{"formula": "V2AlC(0001) (P63/mmc) on a SnSe(100) (Pnma) substrate", "xc": "r2SCAN+rVV10", "minimum atom–atom distance between film and substrate [angstrom]": 2.40, "dipole-induced potential shift at the interface [eV]": 0.38}
{"formula": "1T-SnSeS", "xc": "r2SCAN+SOC", "remark": "The undoped crystal's own electrons and holes change the coefficient by 10 μV/K or more up to 10¹⁸ per cm³ at 900 K, and the second set's often at heavier doping and lower temperature too. Those values hang on the gap, and on giving electrons and holes the same relaxation time. r2SCAN usually makes a gap too narrow. HSE06 gives these bands a gap of 1.48 eV", "intrinsic S at 600 K [μV K⁻¹]": -571, "intrinsic S at 900 K [μV K⁻¹]": -423}
{"formula": "LiCa2C3H", "sg": "P4/mbm, no. 127", "case": "V_H, optimal growth conditions for forming the defect", "xc": "r2SCAN with HSE06 band edges", "charge-state +1 formation energy (EF at the VB maximum) [eV]": -0.25, "charge-state 0 formation energy (EF at the VB maximum) [eV]": 0.20, "charge-state -1 formation energy (EF at the VB maximum) [eV]": 1.55}
{"formula": "Mn3CoPt12", "sg": "P4/mmm", "xc": "r2SCAN", "Mn-projected spin moment magnitude from a calculation with spin-orbit coupling [μ_B]": 4.05, "Co-projected spin moment magnitude from a calculation with spin-orbit coupling [μ_B]": 2.35, "Pt-projected spin moment magnitude from a calculation with spin-orbit coupling [μ_B]": 0.20, "total spin moment M_spin with spin–orbit coupling (SOC) [μB per formula unit]": 16.62}
{"formula": "Mg2SiO4(101) (Pnma) deposited on Zn2SnO4(101) (Imma) [spinel (111)]", "xc": "r2SCAN+rVV10 with HSE06 band edges", "valence band offset Ev(film) − Ev(substrate) [eV]": -0.68, "conduction band offset Ec(film) − Ec(substrate) [eV]": 3.29}
{"formula": "AgKB2Br8", "sg": "R-3, no. 148", "xc": "r2SCAN+rVV10", "energy above hull (E_hull) [meV/atom]": 14, "cohesive energy (E_coh) [eV atom⁻¹]": 3.15, "density [g/cm^3]": 4.21}
{"formula": "ScAlO3 (scandium aluminate)", "sg": "Pmc21, no. 26", "xc": "r2SCAN", "mean atomic volume [Å3/atom]": 10.1, "experiment": "ScAlO3 (Pnma): volume = 9.30 Å³/atom (283 K, diffraction)"}
{"formula": "B20 FeGe", "sg": "P213", "xc": "r2SCAN", "L* value": 76, "CIELAB a* (+ red, − green)": 1, "yellowness (b*)": 1, "chroma in the CIE L*a*b* colour space": 1}
{"formula": "cadmium cobalt plutonium oxide (CdCoPu2O8)", "sg": "Cmmm, no. 65", "xc": "r2SCAN+U", "energy above hull (E_hull) [meV/atom]": 46, "density [g/cm^3]": 8.38, "spin-orbit-corrected formation energy per atom [eV atom⁻¹]": -2.361}
{"formula": "zinc cobalt gallium oxide (ZnCoGa4O8)", "sg": "F-43m, no. 216", "case": "temperature: 300", "xc": "Boltzmann equation in PET-OMat, on a structure that the potential relaxed and DFT didn't", "average lattice thermal conductivity at 300 K from the Boltzmann transport equation with a machine-learned potential [W/m-K]": 18.36, "κph at 300 K along the most thermally conductive direction, from the BTE using a machine learning potential (MLP) [W/m-K]": 18.36, "smallest eigenvalue of κ_lat (ML potential, phonon BTE, T = 300 K) [W/m-K]": 18.36, "ratio of largest to smallest principal lattice thermal conductivity at 300 K from the phonon Boltzmann equation with a machine-learnt potential": 1.00, "average lattice thermal conductivity without isotope scattering at 300 K from the Boltzmann transport equation with a machine-learned interatomic potential [W/m-K]": 18.54, "mean relative phonon linewidth at 300 K (BTE, machine-learning potential) [%]": 1.70}
{"formula": "intermetallic CoPt6In", "sg": "P4/mmm, no. 123", "case": "(001)-plane biaxial strain: +1%", "xc": "PBEsol+DMFT", "remark": "not the ground state", "highest long-lived on-site d-electron moment in the paramagnetic (PM) phase [μ_B]": 1.668, "instantaneous d-shell moment (maximum over sites) [μ_B]": 1.914}
{"formula": "KNbO3", "sg": "Amm2", "case": "Br substituting for O (6-fold site), 1 in 18", "xc": "r2SCAN", "unit cell dimension a [angstrom]": 3.981, "b-axis length [angstrom]": 5.949, "unit cell dimension c [angstrom]": 5.905, "mean nearest-neighbor distance dNN of the dopant site [angstrom]": 2.671, "volumetric strain based on volume per atom [%]": 6.751}
{"formula": "Zr2Zn3In", "sg": "Fmmm", "xc": "r2SCAN", "G-modulus [GPa]": 72.1, "elastic modulus [GPa]": 177, "Poisson's ratio": 0.23, "density [g/cm^3]": 7.47, "K [GPa]": 108, "universal anisotropic index": 0.13}
{"formula": "rubidium sodium iodide (RbNa2I3)", "sg": "Immm, no. 71", "xc": "HSE06", "theoretical band gap [eV]": 4.43}
{"formula": "Fm-3m RbF(100) on P63/mmc InGaO3(0001)", "xc": "r2SCAN+rVV10", "work of interfacial separation [J/m²]": 0.439, "minimum atom–atom distance between film and substrate [angstrom]": 1.82, "dipole-induced potential shift at the interface [eV]": -1.21}
{"formula": "intermetallic Zr2MnNi9", "sg": "P4/mmm, no. 123", "xc": "r2SCAN", "modulus of the manganese nuclear quadrupole coupling e²Qq/h [MHz]": 2.83, "highest NQR transition frequency for Mn [MHz]": 0.848}
{"formula": "strontium chromium zirconium oxide (Sr3Cr2ZrO9)", "sg": "C2, no. 5", "xc": "r2SCAN+U", "total magnetic moment per atom [μB/atom]": 0.00}
{"formula": "cesium hafnium oxide (Cs2HfO3)", "sg": "Cmcm, no. 63", "xc": "r2SCAN", "energy above hull (E_hull) [meV/atom]": 0.0, "cohesive energy (E_coh) [eV atom⁻¹]": 5.40, "density [g/cm^3]": 6.33, "spin-orbit-corrected formation energy per atom [eV atom⁻¹]": -2.696}
{"formula": "BeBiLaBaS5", "sg": "P212121, no. 19", "case": "(110) surface plane", "xc": "r2SCAN+rVV10", "specific surface energy [J/m²]": 0.70}
{"formula": "BaSi7P10", "sg": "P1, no. 1", "case": "H_i, optimal growth conditions for forming the defect", "xc": "r2SCAN with HSE06 band edges", "remark": "further charges may be stable", "ΔHf (EF = E_VBM + Eg/2) [eV]": 0.61}
{"formula": "ZnY3PO3F2", "sg": "R-3m, no. 166", "xc": "r2SCAN", "G-modulus [GPa]": 66, "elastic modulus [GPa]": 168}
{"formula": "potassium dysprosium plutonium sulfide (K4Dy3PuS8)", "sg": "R-3m, no. 166", "xc": "r2SCAN+rVV10", "remark": "4f levels left out", "energy above hull (E_hull) [meV/atom]": 1, "density [g/cm^3]": 4.62, "net moment of the non-4f electrons [μB per formula unit]": 5}
{"formula": "europium magnesium antimonide (EuMg2Sb2)", "sg": "P-3m1, no. 164", "xc": "r2SCAN+D4", "formation enthalpy [eV atom⁻¹]": -0.93}
{"formula": "Sc2CO", "sg": "R-3m, no. 166", "xc": "r2SCAN", "bulk modulus [GPa]": 173}